| Formula | Symmetry | System | measured | Theory | Volume [Å3/atom] |
|---|---|---|---|---|---|
| BaBiO3 | Pm-3m | at 2 GPa | BaBiO3 (C2/m) at ambient pressure: volume = 16.51 Å³/atom (diffraction) | PET-OMAD-S (machine-learned potential) | 16.3 |
| NdPmO2Se | P3m1 | - | - | DFT (r2SCAN) | 19.3 |